First-principles data

Q: What does r²SCAN shifted to the HSE06 gap give for LiPdF3 [Immm]?
A: The refractive index at long wavelengths is 1.68, the electronic permittivity is 2.82, the refractive index at 589 nm is 1.71, the birefringence at long wavelengths is 0.086, the birefringence at 589 nm is 0.088 and the onset of direct absorption at 1 per μm is 3.97 eV.

In the lab, TaB2 (AlB2-type hexagonal, P6/mmm) shows a bulk modulus of 336.3 GPa (powder, equation of state from high-pressure X-ray diffraction). In the lab, TaB2 (P6/mmm) shows a shear modulus of 228 GPa (powder) and a Young's modulus of 550 GPa. In the lab, TaB2 (hexagonal, P6/mmm) shows a density of 12620 kg/m³.
Task: estimate the DFT-r2SCAN result for TaB2 [I41/amd].
Answer: shear modulus 209 GPa, Young's modulus 515 GPa, Poisson ratio 0.23, density 12.3 g/cm³, hydrostatic bulk modulus 320 GPa and universal anisotropy index 0.08

In experiments on KScS2 (R-3m), the volume is 22.76 Å³/atom (292 K, diffraction).
Q: What does MS1 give for KScS2 [R-3m]?
A: The volume is 23.5 Å³ per atom.

Task: estimate the DFT-r2SCAN result for Sr4Si23 [Pm-3n].
Answer: bulk modulus 85 GPa

Task: estimate the DFT-r2SCAN result for BaCO3 [R3m] (300 K).
Answer: isochoric heat capacity 1.84 MJ/(m³ K)

Measurements on FePt (P4/mmm) find an ordered moment of 2.8 μB (for Fe, by neutron diffraction, on a bulk sample).
Task: estimate the DFT-PBEsol result for L10 FePt.
Answer: spin moment of Fe 2.89 μB and spin moment of Pt 0.00 μB

Task: estimate the DFT-r2SCAN result for Fe2IrPt8 [C2/m].
Answer: mean Bader charge (Fe) 0.98 e, mean Bader charge (Ir) 0.12 e and mean Bader charge (Pt) -0.26 e

Task: estimate the r²SCAN+D4 result for Ag3AsO3 [R3c].
Answer: calculated band gap 2.10 eV

Q: What does r²SCAN+rVV10 with HSE06 band edges give for a Cl_O center in Te3SeO8 [P-1] (2i site at (0.32, 0.36, 0.07), under the growth conditions most favorable for the defect) (remark: further charges may be stable)?
A: The formation energy with Fermi level in mid gap is 1.65 eV.

Task: estimate the r²SCAN+rVV10 result for the TeO2(101)/Si2N2O(010) interface.
Answer: work of separation 1.68 J/m², shortest distance across 1.59 Å and interface dipole 0.07 eV

Q: What does DFT-HSE06 give for a Mg_In center in bixbyite In2O3?
A: The net spin moment (charge 0) is 1 μB and the net spin moment (charge -1) is 0 μB.

Task: estimate the DFT-r2SCAN result for Au6Sn2Sb [C2/m].
Answer: bulk modulus 90 GPa

Q: What does DFT-r2SCAN give for Sr5Ni2 [C2/c]?
A: The states at the Fermi level is 0.60 per eV per atom.

Q: What does PBEsol+DMFT give for Ti2InC MAX phase ((10-10) in-plane biaxial strain of +1.2%)?
A: The largest lasting moment of a d shell in the paramagnet is 0.045 μB, the largest instantaneous moment of a d shell is 1.559 μB and the mass enhancement of the quasiparticles is 1.116.

Task: estimate the r²SCAN+U result for CoInGaO4 [Imma].
Answer: rms displacement along one axis at 298 K (Co) 0.071 Å, rms displacement along one axis at 298 K (In) 0.064 Å, rms displacement along one axis at 298 K (Ga) 0.063 Å and rms displacement along one axis at 298 K (O) 0.073 Å

Q: What does DFT-r2SCAN give for Ca2Al2Ge3 [C2/m]?
A: The interband ε2 (3 eV) is 17 and the interband ε2 (5 eV) is 9.9.

Task: estimate the r²SCAN+rVV10 and r²SCAN result for Ba2MgSbAs [Cmc21].
Answer: mean longitudinal polar phonon 20 meV

Task: estimate the rVV10 result for Tl2Ga2S3Se [Cm].
Answer: lowest optical phonon at the zone centre (negative if imaginary) 31.82 cm⁻¹

Task: estimate the DFT-r2SCAN result for Zr3MnN [Cmcm].
Answer: calculated band gap 0.00 eV

Q: What does r²SCAN+rVV10 give for (C4N2S6F4)(AsF6)2 [P-1]?
A: The energy above hull is 122 meV/atom, the cohesive energy is 3.98 eV/atom and the density is 2.91 g/cm³.

Q: What does DFT-r2SCAN give for LaAl3(BO3)4 [R32] (remark: signs depend on the cell's orientation)?
A: The electrons' part of the Pockels coefficient (r11) is -0.64 pm/V and the electrons' part of the Pockels coefficient (r41) is 0.00 pm/V.

Q: What does DFT-r2SCAN give for Na2TlPuO6 [P21/c]?
A: The sizes of spin moments (with spin-orbit coupling, Pu) is 0.99 μB.

Q: What does r²SCAN+rVV10 give for CoS [P4/nmm]?
A: The electrons per atom (filled shells, Co 3d) is 7.8, the band centre from the Fermi level (filled shells, Co 3d) is -2.43 eV, the electrons per atom (filled shells, S 3p) is 4.4 and the band centre from the Fermi level (filled shells, S 3p) is -5.35 eV.

Task: estimate the DFT-r2SCAN result for La8Ir5Ag [I-4].
Answer: bulk modulus 65 GPa

Task: estimate the r²SCAN+rVV10 with HSE06 band edges result for Cr(110) on ThO2(110) (fluorite structure).
Answer: electron barrier 1.84 eV

Q: What does r²SCAN with spin–orbit coupling give for Co3Ir [I4/mmm]?
A: The magnetic anisotropy constant is 10.9 MJ/m³, the magnetic anisotropy energy is 1.1 meV per magnetic atom, the magnetic anisotropy field is 17 T, the magnetic hardness parameter is 2.23, the bound on the energy product is 547 kJ/m³ and the spin magnetisation is 1.66 T.

Task: estimate the r²SCAN+rVV10 result for InSn2Bi [Fm-3m].
Answer: permittivity at 633 nm (ε1) -26 and permittivity at 633 nm (ε2) 27

Q: What does r²SCAN+U+rVV10 shifted to the HSE06 gap give for MnNpCl5 [C2/c]?
A: The refractive index at long wavelengths is 1.71, the electronic permittivity is 2.92, the refractive index at 589 nm is 1.74, the birefringence at long wavelengths is 0.040, the birefringence at 589 nm is 0.051 and the Abbe number is 32.

Task: estimate the r²SCAN+U result for CuCr2O5 [C2/c].
Answer: mean Bader charge (Cu) 1.20 e, mean Bader charge (Cr) 2.07 e and mean Bader charge (O) -1.07 e

Q: What does DFT-HSE06 give for PbCu11Zn6AlGe5Se24 [P1]?
A: The density is 5.43 g/cm³ and the energy above competing phases is 55 meV/atom.

Q: What does DFT-r2SCAN give for Ti3Ag [Pm-3n] ((001) in-plane biaxial strain of -1%)?
A: The lowest optical phonon at the zone centre (negative if imaginary) is 123.6 cm⁻¹.

Q: What does r²SCAN+U+rVV10 give for InCrF3 [C2/m]?
A: The electron density of states mass is 2.1 m_e, the effective density of conduction states at 300 K is 7.8e+19 per cm³, the distance to the next conduction band of its spin is 0.03 eV, the hole mass is 1.3 m_e, the hole density of states mass is 4.3 m_e and the effective density of valence states at 300 K is 2.2e+20 per cm³.